Simulation summary

1. YZrF7 [Imma]: DFT (PBE) density 2.67 g/cm³, energy above competing phases 87 meV/atom, cohesive energy 5.89 eV/atom
2. orthorhombic Cl$_7$FeW [Ama2]: r2SCAN+rVV10 magnetic moment 0.00 μB per atom
3. δ-GaSe, sheet, 2L: PBE+D3(BJ) cleavage energy 0.30 J/m²
4. trigonal Al$_3$IrPt [P3m1], (11$\bar{2}$0) surface plane, 4.2 Å thick: WC (remark: doubtful: it includes the strain energy of another functional's geometry) surface energy 1.80 J/m²
5. WSe2 with 5% WS2, doped with 10^20.61 cm⁻³ Ta, grown at 1100 °C with anion share 0.8: VASP (PBEsol with hybrid band edges) log10 of the holes per cm³ 20.61, acceptor level 0.160 eV, supersaturation -0.0380 eV
6. inverse spinel Mn$_2$NiO$_4$ [Imma]: r2SCAN+U density 5.21 g/cm³
7. orthorhombic GaNaNiSr [Cmcm]: DFT (r2SCAN) formation energy -0.25 eV per atom
8. 2H-S$_2$Sn [P$\bar{3}$m1], sheet, 4L: r2SCAN+rVV10 cleavage energy 0.28 J/m²
9. cubic ordered LiIn$_{0.5}$Ga$_{0.5}$ [F$\bar{4}$3m]: DFT (r2SCAN) calculated band gap 0.00 eV
10. trigonal Cu$_2$LiP$_2$Th [P$\bar{3}$m1], (01$\bar{1}$2) surface plane: DFT (r2SCAN) surface energy 0.73 J/m²
11. tetragonal H$_4$O$_4$Si [I$\bar{4}$]: r2SCAN+rVV10 formation energy -1.68 eV per atom; vs experimental value: H4O4Si (phase not stated): formation enthalpy -340.6 kcal/mol (298 K)
12. UOF2 [Cmcm]: DFT (r2SCAN) formation energy -3.86 eV per atom; vs experimental value: UOF2 (phase not stated): formation enthalpy -358.3 kcal/mol (298 K)
13. HfSiO4 [R-3m]: DFT (PBEsol) calculated band gap 1.70 eV; vs experimental value: HfSiO4 (amorphous): band gap 6.0 eV
14. NbPd3 [I4/mmm], on the lattice of NbNi3: DFT (r2SCAN) density of states within about 0.2 eV of the Fermi level 0.352 states/eV per atom, mean Fermi velocity 5.828 10⁵ m/s
15. cubic AlCoMnPt [F$\bar{4}$3m], double counting: fixed, kelvin: 1200: PBEsol+DMFT at 1200 K with a fixed double counting magnetic ions' share of the states at the poorer edge of the gap by DMFT, taken as 0 if there is no gap or a wide band sets it 0.0 %
16. cubic PdSbTa$_6$ [Pm$\bar{3}$]: DFT (r2SCAN) density 15.28 g/cm³, cohesive energy 6.89 eV/atom, states at Fermi level 1.49 per eV per atom
17. Cs4BaS3 [Pm], no spin: DFT (r2SCAN) calculated band gap 2.00 eV
18. cubic BiKO$_6$SrZr [F$\bar{4}$3m]: hybrid DFT (HSE06) volume 14.1 Å³ per atom
19. rhombohedral CmTiTa$_3$C$_5$ [R3m]: DFT (r2SCAN) density 12.64 g/cm³, energy above competing phases 24 meV/atom, cohesive energy 7.72 eV/atom, states at Fermi level 0.23 per eV per atom
20. KCuGaF6 [P-421m], element: Cu: PBEsol+U+V mean U by linear response 9.10 eV, mean V to the ligands by linear response 1.17 eV, d share of the valence-band top by PBEsol+U+V 2 %
21. rhombohedral ordered NaTa$_{0.5}$Nb$_{0.5}$O$_3$ [R3], -0.75% strain applied along the [0001] axis: SevenNet-l3i5 (machine-learned potential) energy relative to the unstrained cell 0.323 meV/atom, uniaxial stress, positive in tension -1.111 GPa
22. Cd2ZnHgSSe3 [Pm]: DFT (PBEsol) calculated gap between filled and empty levels 0.188 eV
23. alpha-Li$_2$O, (001) in-plane biaxial strain of -1%: DFT (LDA) volume 7.5 Å³ per atom; vs experimental value: unstrained Li2O (Fm-3m): volume 8.19 Å³/atom (diffraction)
24. nickeline (NiAs) [P63/mmc]: DFT (PBEsol) lattice constant a 3.600 Å, lattice constant c 4.940 Å, density 8.003 g/cm³, mean distance to the nearest neighbour 2.418 Å, shortest distance from Ni to its first shell of neighbours 2.418 Å, longest distance from Ni to its first shell of neighbours 2.470 Å; vs experimental value: a = 3.602, c = 5.009 Å (nickeline), density 7.784 g/cm³ (niccolite, specific gravity)
25. tetragonal O$_3$Ti$_2$ [P$\bar{4}$m2]: r2SCAN+rVV10, for the best-conducting or the mean polarisation photon energy at which transitions between bands give an ε2 of 1 for the best-conducting or the mean polarisation 0.35 eV
26. WSiC2 [P-4m2]: r2SCAN+SOC density of states within about 0.2 eV of the Fermi level 0.411 states/eV per atom
27. hexagonal LaO$_6$Rb$_3$ [P$\bar{6}$2m]: hybrid DFT (HSE06) calculated least direct gap 3.64 eV, density 3.54 g/cm³, energy above competing phases 221 meV/atom
28. Ga2PN [P-4m2]: PET-MAD-S 1.6 (machine-learned potential) volume 15.5 Å³ per atom
29. Rb2Ba4O [C222]: r2SCAN+rVV10 magnetic moment 0.09 μB per atom
30. HfTaC2 [P-6m2]: MACE-MPA-0 (machine-learned potential) (remark: without LO-TO splitting) highest zone-center phonon 540 cm⁻¹
31. orthorhombic Al$_2$CO [Pna2$_1$]: DFT (PBE) formation energy -1.23 eV per atom
32. K2NaAlF6 [Fm-3m]: DFT (PBEsol) mean electronic relative permittivity 2.016, long-wavelength refractive index (mean over directions) 1.420, birefringence (extraordinary less ordinary index) 0.000; vs experimental value: refractive index 1.376 (at 589 nm)